At the DFT-r2SCAN level, Sr2GeP4 (Fdd2) shows a volume of 24.8 Å³ per atom.
According to DFT-r2SCAN, AlBeScC2 (P3m1) has a volume of 10.3 Å³ per atom.
According to DFT-r2SCAN, TiSiC2 (R3m) (+1.5% biaxial strain in the (0001) plane) has a volume of 12.0 Å³ per atom.
Experiment gives YB2 (P6/mmm) a volume of 12.12 Å³/atom (diffraction). At the DFT-PBEsol level, AlB2-type yttrium diboride (P6/mmm) shows a volume of 11.8 Å³ per atom.
As measured, MgO (Fm-3m) has a volume of 9.35 Å³/atom (300 K, diffraction). At the PBE+D3(BJ) level, MgO (Fm-3m) shows a volume of 9.5 Å³ per atom.
According to DFT-PBEsol, PtRhIr2 (I4/mmm) has a volume of 14.1 Å³ per atom.
At the DFT-r2SCAN level, palladium(II) metaarsenate (P-31m) shows a volume of 10.6 Å³ per atom.
At the DFT-r2SCAN level, ThMn2C2 (P-3m1) shows a volume of 13.6 Å³ per atom.
According to DFT-PBE, Al2GaN3 (I-4m2) has a volume of 11.0 Å³ per atom.
At the DFT-r2SCAN level, ThRu2P2 (I4/mmm) shows a volume of 17.0 Å³ per atom.
When Hg3Te2Br2 (I213) is measured, the volume is 31.01 Å³/atom (diffraction). According to HSE06+D3, Hg3Te2Br2 (I2_13) has a volume of 30.6 Å³ per atom.
At the PET-OMAD-S (machine-learned potential) level, LiBa3 (Fm-3m) shows a volume of 47.6 Å³ per atom.
According to DFT-r2SCAN, Mg2LaSi2 (I4/mmm) has a volume of 21.7 Å³ per atom.
In experiments on Ag2PdCl4 (Cmce), the volume is 23.43 Å³/atom (diffraction). At the r²SCAN+rVV10 level, silver tetrachloropalladate(II) (P2_1/c) shows a volume of 21.6 Å³ per atom.
In experiments on unstrained SrS (Fm-3m), the volume is 27.27 Å³/atom (diffraction). At the MACE-MPA-0 (machine-learned potential) level, rock-salt strontium monosulfide (-0.5% uniaxial strain along [001]) shows a volume of 27.7 Å³ per atom.
According to DFT-r2SCAN, Zr3Te2 (I4/mmm) has a volume of 26.6 Å³ per atom.